{"formula": "NbO-type MoN", "xc": "r2SCAN meta-GGA", "interband ε2 (0.5 eV)": 5.9, "interband ε2 (0.75 eV)": 8.6, "interband ε2 (1 eV)": 11, "interband ε2 (1.25 eV)": 15, "interband ε2 (1.5 eV)": 29, "interband ε2 (2 eV)": 25}
{"formula": "hexagonal ZnMg2", "sg": "P6_222", "xc": "r2SCAN meta-GGA", "reflectance (450 nm) [%]": 84, "reflectance (550 nm) [%]": 85, "reflectance (633 nm) [%]": 85, "reflectance (650 nm) [%]": 85}
{"formula": "monoclinic AlZn3Ba2", "sg": "Cm", "xc": "GGA-PBEsol", "density of states within about 0.2 eV of the Fermi level [states/eV per atom]": 0.704, "Drude plasma energy (mean over directions) [eV]": 3.288, "resistivity times mean free path, ρλ (mean over directions) [10⁻¹⁶ Ω m²]": 19.68}
{"formula": "amorphous Sc2O3", "case": "interstitial C, mean over sites", "xc": "HSE06 hybrid DFT", "remark": "this method failed its lab check; a learned potential made the glass", "transition level above valence band (-3/-4) [eV]": 3.70, "transition level below conduction band (-3/-4) [eV]": 1.79, "transition level above valence band (+4/+2) [eV]": 2.97, "transition level below conduction band (+4/+2) [eV]": 2.52, "transition level above valence band (+2/0) [eV]": 3.62, "transition level below conduction band (+2/0) [eV]": 1.87}
{"formula": "monoclinic CoCaSi2", "sg": "P2_1/m", "case": "(1 0 1)-oriented surface, no spin", "xc": "r2SCAN meta-GGA", "surface energy [J/m²]": 1.24}
{"formula": "trigonal Mg3Au4Zr2", "sg": "P-3m1", "xc": "GGA-PBEsol", "formation energy [eV per atom]": -0.51}
{"formula": "orthorhombic Co2Y2GeC", "sg": "Immm", "xc": "r2SCAN meta-GGA", "resistivity times mean free path along worst axis [×10⁻¹⁶ Ω m²]": 90.1}
{"formula": "trigonal AlIn2NaCl6", "sg": "P-3m1", "xc": "r2SCAN+rVV10 shifted to the HSE06 gap", "refractive index at long wavelengths": 1.89, "electronic permittivity": 3.58, "refractive index at 589 nm": 1.95, "birefringence at long wavelengths": 0.051, "birefringence at 589 nm": 0.063, "Abbe number": 21}
{"formula": "tetragonal GaMgSrGe2", "sg": "I-4m2", "case": "(1 0 0)-oriented surface, 4.3 Å film", "xc": "HSE12s", "density of states within about 0.2 eV of the Fermi level [states/eV per atom]": 0.757}
{"formula": "trigonal Cd4Hg2S3Se3", "sg": "P3m1", "xc": "SevenNet-0 (machine-learned potential)", "volume [Å³ per atom]": 28.4}
{"formula": "La3O4At", "sg": "P4/mmm", "xc": "r2SCAN meta-GGA", "nearest neighbours (La–O) [Å]": 2.31, "nearest neighbours (La–At) [Å]": 3.86}
{"formula": "tetragonal Sr4SbPO", "sg": "I4mm", "xc": "r2SCAN meta-GGA", "refractive indices for light polarised (across c)": 2.612, "refractive indices for light polarised (along c)": 2.547}
{"formula": "orthorhombic Sb2Se3", "sg": "Cmce", "xc": "SCAN", "volume [Å³ per atom]": 28.3, "lab value": "Sb2Se3 (Pnma): volume = 27.09 Å³/atom (diffraction)"}
{"formula": "rhombohedral Hg2TeSe", "sg": "R3m", "xc": "r2SCAN+rVV10", "field gradient Vzz (Te) [×10²¹ V/m²]": 7.17, "field gradient's asymmetry (Te)": 0.00, "field gradient Vzz (Se) [×10²¹ V/m²]": -3.15, "field gradient's asymmetry (Se)": 0.00}
{"formula": "tetragonal LuSb2O4Cl", "sg": "P4/mmm", "xc": "GGA-PBEsol", "static dielectric constant": 34.6}
{"formula": "triclinic C10H26O6P2Sn", "sg": "P-1", "xc": "r2SCAN+rVV10", "electrons per atom (filled shells, Sn 5s)": 1.0, "band centre from the valence band top (filled shells, Sn 5s) [eV]": -5.39, "electrons per atom (filled shells, Sn 5p)": 1.2, "band centre from the valence band top (filled shells, Sn 5p) [eV]": -3.62, "electrons per atom (filled shells, H 1s)": 0.7, "band centre from the valence band top (filled shells, H 1s) [eV]": -3.91}
{"formula": "hexagonal GaI3O9", "sg": "P6_3", "case": "holes", "xc": "HSE06 + spin-orbit coupling", "remark": "The holes are so heavy that they may hop rather than move in bands, which the calculation assumes", "highest power factor over relaxation time (300 K) [×10¹⁰ W/(m K² s)]": 6.9, "highest power factor over relaxation time (600 K) [×10¹⁰ W/(m K² s)]": 9.4, "highest power factor over relaxation time (900 K) [×10¹⁰ W/(m K² s)]": 11}
{"formula": "rhombohedral ZnBa", "sg": "R-3m", "xc": "HSE06 hybrid DFT", "density of states within about 0.4 eV of the Fermi level [states/eV per atom]": 0.827}
{"formula": "tetragonal BiZnLaO", "sg": "P4/nmm", "xc": "r2SCAN meta-GGA", "shear modulus [GPa]": 17.3, "Young's modulus [GPa]": 47.4, "Poisson ratio": 0.37, "density [g/cm³]": 7.98, "hydrostatic bulk modulus [GPa]": 59.2, "universal anisotropy index": 8.1}
{"formula": "triclinic PtCd8Hg7Te8S8", "sg": "P1", "case": "no spin", "xc": "r2SCAN+rVV10", "density [g/cm³]": 6.74, "cohesive energy [eV/atom]": 2.45, "states at Fermi level [per eV per atom]": 0.116}
{"formula": "tetragonal Bi3Rh4MgLa2", "sg": "P-4m2", "xc": "r2SCAN meta-GGA", "mean interband ε2 from 800 to 2500 nm": 30}
{"formula": "Rb3VOF5", "sg": "I4mm", "xc": "r2SCAN+U", "Curie Weiss temperature [K]": -0.28}
{"formula": "Y2ZnPtO6", "sg": "C2/m", "xc": "r2SCAN meta-GGA", "hole mass (harmonic mean over directions) [m_e]": 1.597}
{"formula": "La2Ir2In", "sg": "Immm", "xc": "r2SCAN meta-GGA", "mean interband ε2 from 800 to 2500 nm": 33}